Simulation summary

[PBEsol] ordered LiI0.25Br0.75 (Pm-3m, No. 221): volume = 21 Å³ per atom
[LDA] Mg3HgSe4 (P-43m): volume = 26 Å³ per atom
[r2SCAN] K3BiOSe3 (R3m, No. 160): volume = 30 Å³ per atom
[r2SCAN] BaCd2Sn2 (I4/mmm): volume = 29 Å³ per atom
[PBE+D3] SbF3 (Ama2, No. 40): volume = 17 Å³ per atom; vs measured: volume 16.76 Å³/atom (diffraction)
[r²SCAN+U] BeNiMnO4 (Pnma): volume = 9 Å³ per atom
[r2SCAN] ZrVC2 (R3m): volume = 14 Å³ per atom
[r²SCANh] RbTlRe2O8 (I-4): volume = 18 Å³ per atom
[r2SCAN] Ba3Dy4O9 (R-3c, No. 167): volume = 17 Å³ per atom; vs measured: Ba3Dy4O9 (R3): volume 17.13 Å³/atom (diffraction)
[LDA] rock-salt SrO (Fm-3m): volume = 16 Å³ per atom; vs measured: volume 17.18 Å³/atom (diffraction)
[PBEsol] Ni2VS4 (I-42m, No. 121): volume = 19 Å³ per atom
[r2SCAN] Ca3Rh(CN)3 (P63/m, No. 176): volume = 16 Å³ per atom